## kyawthuite (BiSbO4), W dopant on a Sb site
DD-RSH-CAM results
ε(0/+) − Ev: 3.59 eV
acceptor ionization energy (-/0): 4.44 eV

## orthorhombic InAu3Sb [Cmcm, no. 63]
r2SCAN results
Au 5d partial density of states at the Fermi level per eV per Au atom: 0.078
In 5s partial density of states at the Fermi level per eV per In atom: 0.11
In 5p partial density of states at the Fermi level per eV per In atom: 0.31
Sb 5s partial density of states at the Fermi level per eV per Sb atom: 0.050
Sb 5p partial density of states at the Fermi level per eV per Sb atom: 0.46

## LiAlMo4O8 [F-43m]
r2SCAN+U results
highest magnetic moment on any atom: 1.64 μ_B
magnetization: 0.00 T
lowest energy among non-FM spin configurations, referenced to FM: -308 meV per magnetic atom

## orthorhombic BeLiB14 [Imma, no. 74]
r2SCAN results
Re(ε) at 633 nm: 2.9
ε2 at 633 nm: 2.8

## TiCrAlC [P-6m2]
LDA results
remark: doubtful: it includes the strain energy of another functional's geometry
ΔHf: -0.49 eV atom⁻¹

## monoclinic Ir3Rh7 [C2/m, no. 12]
r2SCAN results
average atomic basin volume of rhodium from Bader analysis: 13.3 Å³
average atomic basin volume of iridium from Bader analysis: 15.1 Å³

## P-43m Cu3NbSe4(110) on I-42d CuInSe2(110)
r2SCAN+rVV10 results
work per unit area to separate the interface into two free surfaces: 0.643 J/m²
minimum distance across the interface d_min: 2.32 Å
interface dipole: -0.152 eV

## monoclinic Au2Sr2Ba3 [C2/m, no. 12]
r2SCAN results
density of states at the Fermi level: 0.72 per eV per atom

## NiAs-type CuSn
vdW-DF3-opt2 results
remark: doubtful: it includes the strain energy of another functional's geometry
ΔHf: -0.04 eV atom⁻¹

## orthorhombic CoMnGe, T = 300 K
r2SCAN results
cubic-to-harmonic force ratio in percent at classical thermal displacements: 18
percentage contribution of four-phonon processes to the scattering of heat-carrying phonons: 6
percent of lattice heat conduction due to interband phonon tunneling: 4

## tetragonal GaCuMg2Se4 [I-42m, no. 121]
r2SCAN results
Voigt–Reuss–Hill shear modulus: 22.45 GPa
modulus of elasticity (Hill average): 59.61 GPa
C11: 74.20 GPa
C12: 48.16 GPa
C13: 48.55 GPa

## hexagonal HfTe2 [P6_3mc, no. 186], (0001)-plane biaxial strain: -2%
MS0 results
DOS within ~0.2 eV of EF: 0.287 states/eV per atom

## trigonal Sr2BaAs2 [P-3m1, no. 164]
r2SCAN+rVV10 results
G-modulus: 16.4 GPa
elastic modulus: 42.1 GPa
Poisson ratio (ν): 0.29
crystallographic density Dx: 4.28 g/cm3
hydrostatic bulk modulus: 29.8 GPa
elastic anisotropy (universal index): 2.1

## orthorhombic NiNdGe2 [Cmcm, no. 63]
r2SCAN results
ΔHf: -0.79 eV atom⁻¹

## tetragonal AlZr2Sc [P4/mmm, no. 123]
r2SCAN results
bulk modulus B0: 87 GPa

## orthorhombic Mn2Sr2O5 [Pbam, no. 55]
r2SCAN+U results
Vzz at the Sr nucleus: 3.46 ×10²¹ V/m²
Sr quadrupolar asymmetry parameter ηQ: 0.56
Sr NQCC (absolute value): 25.5 MHz
highest NQR transition frequency for Sr: 4.14 MHz
Vzz at the Mn nucleus: 1.67 ×10²¹ V/m²
Mn quadrupolar asymmetry parameter ηQ: 0.21

## hexagonal Ti2Cs3Cl9 [P6_3/mmc, no. 194]
r2SCAN+U+rVV10 results
maximum local spin magnetic moment μ_spin within a sphere: 0.80 μ_B
average spin splitting in the highest 1 eV of occupied states: 0.000 eV
mean spin-splitting energy over the first 1 eV of the unoccupied bands: 0.00 eV
ΔE (lowest non-altermagnetic order minus lowest altermagnetic order): 0.1 meV per magnetic atom

## LuSeO3F [P-1]
PBE0 results
calculated energy band gap: 6.44 eV

## tetradymite-type Sb2Te2Se, N dopant on a Te site, in the growth limit that most favours this defect
r2SCAN+rVV10 with HSE06 band edges results
defect formation enthalpy with the Fermi energy at midgap: 2.55 eV

## GaAsSe [R-3m], temperature: 600, bands: hse06, carriers: electrons, doping: 19
AMSET without the carriers' screening of phonons (r2SCAN's bands fitted to HSE06's, with spin-orbit coupling) results
thermoelectric power from AMSET for 10¹⁹ electrons/cm³ at 600 K: -418 uV/K
maximum n-type power factor at 600 K (AMSET): 55.0 μW/(cm K²)
peak n-type thermoelectric power factor S²σ at 600 K along the most favorable axis, from AMSET: 61.6 μW/(cm K²)
n-type power factor anisotropy at 600 K (AMSET, best-axis peak over worst-axis value at the same doping): 1.5
peak n-type ZT at 600 K with an assumed lattice thermal conductivity: 1.65

## triclinic CoGe7 [P-1, no. 2]
r2SCAN results
net spin moment: 0.00 μ_B/atom

## BaMgO2 [P4/nmm], Mn on Mg's site, in the growth that favours it most
r2SCAN with HSE06 band edges results
formation energy (charge +3, Fermi level at VBM): -4.68 eV
formation energy (charge +2, Fermi level at VBM): -4.41 eV
formation energy (charge +1, Fermi level at VBM): -2.82 eV

## monoclinic U2CrS6 [P2_1/c, no. 14]
r2SCAN results
bandgap calculated with spin–orbit coupling (SOC): 0.00 eV

## tetragonal LiGeBO4 [I-4, no. 82]
r2SCAN results
largest squared electromechanical coupling factor for thickness-shear vibration: 4.8 %
largest thin-film piezoelectric coefficient e31,f: 0.63 C m⁻²
highest figure of merit for piezoelectric energy harvesting: 6.6 GPa

## hexagonal InNb4C2Te [P-6m2, no. 187]
LDA results
DOS within ~0.2 eV of EF: 0.523 states/eV per atom

## triclinic C13H13Br3O3 [P-1, no. 2]
r2SCAN with spin–orbit coupling results
bandgap (r2SCAN, SOC included): 3.22 eV

## cubic Cs2S [Fm-3m, no. 225]
GAM results
mean atomic volume: 48.1 Å3/atom
measured: Cs2S (Pnma): volume = 39.93 Å³/atom (diffraction)

## GdHBrCl [P-6m2]
HSE06 results
calculated energy band gap: 4.90 eV

## monoclinic Cr5RbS8 [C2/m, no. 12]
r2SCAN results
rms displacement u_rms of Rb along [100] at T = 298 K: 0.214 Å
root mean square displacement (RMSD) of Rb along the crystallographic b axis at 298 K: 0.121 Å
rms displacement of Rb along c at 298 K: 0.167 Å
rms displacement u_rms of Cr along [100] at T = 298 K: 0.076 Å
root mean square displacement (RMSD) of Cr along the crystallographic b axis at 298 K: 0.071 Å
rms displacement of Cr along c at 298 K: 0.079 Å

## tetragonal In5CoCe [P4/mmm, no. 123]
r2SCANh results
ΔHf: -0.36 eV atom⁻¹

## wadeite-type K2Si4O9
r2SCAN results
bulk-to-shear modulus ratio: 1.56
compressional wave velocity: 7.80 km s⁻¹
shear-wave speed cs: 4.58 km s⁻¹
mean sound velocity vm: 5.08 km s⁻¹
θD: 660 K
minimum lattice thermal conductivity: 1.8 W m-1 K-1

## MgSO4 [Pnma]
HSE06 results
calculated energy band gap: 8.01 eV